Measured properties

LaAlO3 (E2_1 (perovskite type), Pm-3m, Z = 1, listed as cubic, diffraction) by measurement -> volume of the conventional unit cell 54 Å³
CuS (hP12, P63/mmc, 12 atoms per cell) by measurement -> volume of the conventional unit cell 204 Å³
BaNi2As2 (I4/mmm, 10 atoms per cell) by measurement -> volume of the conventional unit cell 195 Å³
Tl2SnHgTe4 (I-42m, 16 atoms per cell, 175 K, diffraction) by measurement -> volume of the conventional unit cell 505 Å³
C14H10BrN3O3 (P1, Z = 1, 298 K, diffraction) by measurement -> volume of the conventional unit cell 350 Å³
ZrB2 (C32, P6/mmm, Z = 1, B-rich) by measurement -> volume of the conventional unit cell 31 Å³
Sr3Cr2O8 (R-3m, hexagonal axes, Z = 3, diffraction) by measurement -> volume of the conventional unit cell 542 Å³
Hg (A10, rhombohedral, R-3m, hexagonal axes, 3 atoms per cell, 5 K) by measurement -> volume of the conventional unit cell 69 Å³
Cr2O3 (rhombohedral, R-3c, hexagonal axes, Z = 6) by measurement -> volume of the conventional unit cell 290 Å³
PbSe (cubic, Fm-3m, 8 atoms per cell) by measurement -> volume of the conventional unit cell 230 Å³
K2PtCl6 (K2PtCl6 type, Fm-3m, Z = 4, 120 K) by measurement -> volume of the conventional unit cell 910 Å³
C8H8Cu2F6N4Nb (Immm, Z = 2, 296 K, diffraction) by measurement -> volume of the conventional unit cell 623 Å³
Cd(OH)2 (C6 type (CdI2), P-3m1, 5 atoms per cell) by measurement -> volume of the conventional unit cell 49 Å³
SiO2 (P3121, 9 atoms per cell, diffraction) by measurement -> volume of the conventional unit cell 113 Å³
GeTe (β, rock-salt, Fm-3m, Z = 4, high-temperature phase, stable above 630-700 K) by measurement -> volume of the conventional unit cell 217 Å³
YbAgMg (Pnma, Z = 4, X-ray diffraction) by measurement -> volume of the conventional unit cell 298 Å³
Ba2ZnCu2(SeO)2 (I4/mmm, Z = 2, 295 K, powder X-ray diffraction) by measurement -> volume of the conventional unit cell 337 Å³
GaAgS2 (I-42d, 16 atoms per cell, diffraction) by measurement -> volume of the conventional unit cell 338 Å³
Cr2O3 (R-3c, hexagonal axes, Z = 6, powder, 293 K) by measurement -> volume of the conventional unit cell 289 Å³
SiO2 (α-cristobalite, P41212, Z = 4) by measurement -> volume of the conventional unit cell 172 Å³
LaCuO3 (P4/mmm, 5 atoms per cell, diffraction) by measurement -> volume of the conventional unit cell 58 Å³
EuPdIn (Pnma, 12 atoms per cell, single crystal, single-crystal X-ray diffraction) by measurement -> volume of the conventional unit cell 286 Å³
ZrO2 (tetragonal, P42/nmc, 6 atoms per cell, high-temperature form) by measurement -> volume of the conventional unit cell 70 Å³
Al12Mn (1/0 cubic approximant, Im-3, Z = 2) by measurement -> volume of the conventional unit cell 422 Å³